First-principles data

HSE06@PBE gives the (100) surface of Si3C2Ge (C2) (9.9 Å film) a surface electron affinity of 4.47 eV.
PBEsol gives anatase TiO2 (I41/amd) a softest optical mode frequency at q = 0 (negative if unstable) of 139.6 cm⁻¹, an average lattice thermal conductivity at room temperature of 9.801 W/mK, a phonon thermal conductivity perpendicular to the c-axis at room temperature of 11.62 W/mK, a c-axis lattice thermal conductivity at room temperature of 6.166 W/mK and a direction-averaged lattice contribution to the thermal conductivity at room temperature with every element isotopically pure of 9.831 W/mK. As measured, TiO2 (I41/amd) has a thermal conductivity of 13.9 W/(m K) (film, 345 nm, in the basal plane, 295 K, beam-offset time-domain thermoreflectance) and a thermal conductivity of 4.3 W/(m K) (film, 345 nm, along c, 295 K, time-domain thermoreflectance). As measured, TiO2 (anatase, I41/amd) has a thermal conductivity of 5.7 W/(m K) (300 nm polycrystalline sputtered film, through-thickness, electrical conductivity below 3 S/m, pulsed light heating thermoreflectance).
HSEsol gives Rb₂LiAs₇ (#146) a cell volume per atom of 31.7 Å³ per atom.
r²SCAN predicts that NaBC₅ (#6) (no spin) has a volumetric mass density of 2.04 g/cm^3 and a cohesive energy Ec of 6.58 eV/atom.
r²SCAN predicts that AgMgGaTe₃ (#8) has a volumetric mass density of 5.08 g/cm^3, an energy relative to the most stable decomposition products of 29 meV/atom and a cohesive energy Ec of 2.92 eV/atom.
r²SCAN predicts that Zr₃Al₅Sb₂ (#65) has a volumetric mass density of 5.52 g/cm^3, a cohesive energy Ec of 4.47 eV/atom and a total DOS at the Fermi energy of 0.29 per eV per atom.
SevenNet-l3i5 (machine-learned potential) gives Cs₂CdClF₃ (#71) (remark: doubtful: the cell and its end members may not have kept one structure) a mixing enthalpy with respect to I4/mmm Cs₂CdCl₄ and I4/mmm Cs₂CdF₄ of 74.09 meV/atom.
PET-OMat-S (machine-learned potential) predicts that D022 TaNi3 (I4/mmm) has a bulk modulus B of 225 GPa.
r²SCAN predicts that CsBr₂F (#123) has a lattice parameter a of 4.271 Å, a unit-cell edge length c of 7.324 Å, a volumetric mass density of 3.873 g/cm^3, an average nearest-neighbor distance of 2.559 Å, a shortest F–neighbor distance in the first coordination shell of 2.478 Å and a maximum first-shell F–neighbour separation r_max of 2.478 Å.
PBEsol against the same structure predicts that LiF (#136) (compare: structure) has a ΔE (PBEsol) with respect to the trial's reported lower-lying structure of 30 meV/atom.
r²SCAN predicts that Ga₂S₃ (#8) has a volumetric mass density of 3.55 g/cm^3 and a cohesive energy Ec of 3.70 eV/atom. In experiments on Ga2S3 (Cc), the cohesive energy is 3.92 eV per atom (heats of formation). In experiments on Ga2S3 (monoclinic, wurtzite superstructure, Cc), the density is 3.77 g/cm³.
HSE06 predicts that CdZnGe₂O₆ (#146) has a calculated minimum vertical gap between the valence and conduction bands of 3.93 eV, a volumetric mass density of 6.54 g/cm^3 and an energy relative to the most stable decomposition products of 45 meV/atom.
PBEsol gives Ag (+1.5% biaxial strain in the (001) plane) (remark: doubtful: the k-mesh, or the interpolation on it, may be too coarse) a phonon contribution to the basal-plane electrical resistivity at room temperature of 1.668 uOhm cm, a phonon resistivity ρph parallel to c at room temperature of 1.668 uOhm cm, a λe-ph of 0.124 and an electron mean free path (EMFP) at room temperature of 51.85 nm. Measurements on unstrained Ag (Fm-3m) find a resistivity of 1.62 μΩ cm (300 K, conductivity) and an electron–phonon coupling constant of 0.13 (recommended thermodynamic lambda). Measurements on unstrained Ag (fcc, Fm-3m) find a resistivity of 1.61 μΩ cm (298 K).
MACE-MPA-0 (machine-learned potential) gives TiRu₃Ta₂ (#164) an elastic constant C44 of 25.71 GPa, a Poisson's ratio νH in the Hill approximation of 0.440, a longitudinal sound velocity vl (polycrystalline) of 4.401 km s⁻¹, a vt (polycrystal) of 1.439 km s⁻¹ and a Debye temperature from elastic constants of 196.1 K.
LDA gives a freestanding sheet of BiSbTe₃ (#160) (1 layer) a cleavage energy of 0.31 J/m2.
mBJ predicts that Si2GeN4 (P21/m) has a calculated widest gap in the density of states around EF of 5.094 eV and a calculated HOMO-LUMO energy gap ΔEHL of 5.094 eV.
r²SCAN predicts that TiTaS₄ (#10) (wavelength: 633, thickness: 10) has a lowest of the three principal plasma energies of 1.00 eV, a reflectance at 633 nm of 39 %, a plasmonic quality factor −ε1/ε2 at 633 nm of 0.00, a lightness in CIE L*a*b* colour space of 68, a CIE a* of -3 and a colour coordinate b* of 18.
PW91 predicts that Ca3GeAs (Pm-3m) has an electronic density of states near the Fermi level (within about 0.2 eV) of 0.929 states/eV per atom, a modulus of rigidity (Hill average) of 19.31 GPa, an aggregate Young's modulus Y (VRH) of 48.51 GPa, an elastic constant C11 of 80.14 GPa, an elastic constant C12 of 9.69 GPa and an elastic constant C44 of 12.60 GPa.
PBE predicts that AuCuAl₂ (#10) has a cell volume per atom of 15.5 Å³ per atom.
LDA gives B2 RhAl (#221) an electronic density of states near the Fermi level (within about 0.4 eV) of 0.318 states/eV per atom.
LDA predicts that YRu₂P₂ (#139) has a cell volume per atom of 15.0 Å³ per atom.
MACE-MPA-0+D3(BJ) (machine-learned potential) gives a sheet of Ga2TeSe (P3m1) (2 layers) a cleavage energy of 0.37 J/m2.
r²SCAN gives LiCr₂F₆ (#5) a net spin moment of 0.78 μB per atom.
r2SCAN+rVV10 predicts that KSiPTe (#9) has a volumetric mass density of 3.12 g/cm^3, an energy relative to the most stable decomposition products of 150 meV/atom and a cohesive energy Ec of 3.44 eV/atom.